DFT results

[r²SCAN+rVV10] (H₃O)Cl·H₂O [Pm, No. 6]: density = 1.46 g cm⁻³, energy relative to the most stable decomposition products = 13 meV atom⁻¹, cohesion energy = 3.34 eV per atom [observed: HCl(H2O)2 (solid, P21/c): density 1.46 g/cm³]
[r²SCAN+rVV10] Cl3 Th1 [P6₃/mmc, No. 194]: average volume per atom = 32.5 Å³ per atom
[revPBE] Ag2 Cu1 Ti1 [P3m1, No. 156]: DOS within ~0.2 eV of EF = 0.560 states/eV per atom, Fermi velocity averaged over the Fermi surface = 4.506 10⁵ m/s
[r²SCAN+rVV10] Ge1 Mg1 Rb2 Te4 [I4̄2m, No. 121]: magnetic moment per atom = 0.00 μB per atom
[r²SCAN+rVV10] V2O2F [I4/mmm]: density = 4.86 g cm⁻³, cohesion energy = 6.01 eV per atom, DOS at the Fermi level = 0.339 per eV per atom
[HSE06@PBE] C [Fd3̄m, No. 227], at 12 GPa: theoretical energy band gap = 5.36 eV [observed: C (diamond, Fd-3m) at ambient pressure: band gap 5.5 eV (298 K)]
[DFT-r2SCAN] Ir1 Ni1 O5 Sr2 [P4/mmm, No. 123]: density = 7.11 g cm⁻³, energy relative to the most stable decomposition products = 116 meV atom⁻¹, cohesion energy = 5.14 eV per atom, DOS at the Fermi level = 0.37 per eV per atom
[DFT-r2SCAN] Cu1 Li1 Si1 [Fmmm, No. 69]: magnetic moment per atom = 0.00 μB per atom
[DFT-r2SCAN] Be5 H12 K2 [P1, No. 1]: density = 1.09 g cm⁻³, energy relative to the most stable decomposition products = 13 meV atom⁻¹, cohesion energy = 2.77 eV per atom
[VASP (PBEsol with hybrid band edges)] CuI with 20% CuBr, doped with 10^16.5 cm⁻³ S, grown at 350 °C with anion share 0.66: log10 hole carrier concentration (cm-3) = 18.70, compensating charge density (log10 of the value in cm⁻³) = 18.53, solid solubility as log10(atoms/cm³) = 18.60, supersaturation Δμ = -0.158 eV
[Boltzmann equation in PET-MAD (on a structure that the potential relaxed and DFT didn't)] Be1 Li1 P1 [P4/nmm, No. 129], temperature: 300: cutoff MFP giving half of the total lattice thermal conductivity at 300 K by the BTE with a machine-learned force field = 12.6 nm
[PET-OMAD-S (machine-learned potential)] B2 LuAu [Pm-3m]: average volume per atom = 21.2 Å³ per atom [observed: volume 21.35 Å³/atom (diffraction)]